Computed values

1. trigonal MgAs₂O₆ (space group P3̄1m): hybrid DFT (HSE06) calculated energy band gap 5.34 eV
2. trigonal CdNi(SO₄)₂ (space group P3̄m1): r2SCAN+U calculated energy band gap 3.96 eV
3. monoclinic ordered Sc₃SbTe₁.₅Se₀.₅ (space group C2/m): hybrid DFT (HSE06) calculated energy band gap 0.00 eV
4. monoclinic MgFeBr₄ (space group C2/m): hybrid DFT (HSE06) calculated energy band gap 3.22 eV
5. rhombohedral CaZn₂SeO₆ (space group R3̄), using the CaZn₂TeO₆ cell parameters: DD-r2SCANH calculated energy band gap 4.71 eV
6. NaCaCrVO4 (space group P2/m): hybrid DFT (HSE06) calculated energy band gap 2.24 eV
7. monoclinic CrTiO₄ (space group P2/c): r2SCAN+U calculated energy band gap 0.20 eV
8. MgCoBr4 (space group C2/m): hybrid DFT (HSE06) calculated energy band gap 3.67 eV
9. orthorhombic LiTaS₃ (space group Pnma), +1% equibiaxial strain in (010): GW (G0W0@r2SCAN) calculated energy band gap 1.59 eV
10. orthorhombic K₂Zn₃Se₄ (space group Ibam): hybrid DFT (HSE06) calculated energy band gap 3.02 eV; vs experiment: K2Zn3Se4 (P2/c): band gap 2.97 eV (powder, diffuse reflectance)
11. monoclinic Ba₂AlAmO₅ (space group P2₁): DFT (r2SCAN) calculated energy band gap 0.66 eV
12. monoclinic Tl₂PbPuSe₄ (space group P2/m): hybrid DFT (HSE06) calculated energy band gap 0.07 eV